First-principles data

1. Pb3HgSTe3 (P3m1): DFT-PBE volume 39.7 Å³ per atom
2. γ-titanium aluminide (P4/mmm), at a pressure of 2 GPa: DFT-r2SCAN volume 15.8 Å³ per atom
3. monoclinic ordered BiI0.75Br0.25 (Cm): r2SCAN+rVV10 volume 39.5 Å³ per atom
4. LiI (Fm-3m): DFT-r2SCAN volume 27.2 Å³ per atom; vs measured: volume 27.00 Å³/atom (diffraction)
5. AgAuBe68 (P-6): DFT-r2SCAN volume 8.3 Å³ per atom
6. In2NP (R3m): PET-OMAD-S (machine-learned potential) volume 20.2 Å³ per atom
7. LiCuMnSe2 (I-4): DFT-HSE06 volume 20.8 Å³ per atom
8. Al2Ir (P4/mmm): DFT-PBEsol volume 16.9 Å³ per atom
9. trigonal NbMoCN (P3m1): DFT-r2SCAN volume 10.7 Å³ per atom
10. trigonal TaTiMo (P3m1): EAM (force field) volume 17.1 Å³ per atom
11. monoclinic LaP3 (C2/m): DFT-r2SCAN volume 20.5 Å³ per atom
12. half-Heusler VRuSb: r2SCAN+rVV10 volume 17.9 Å³ per atom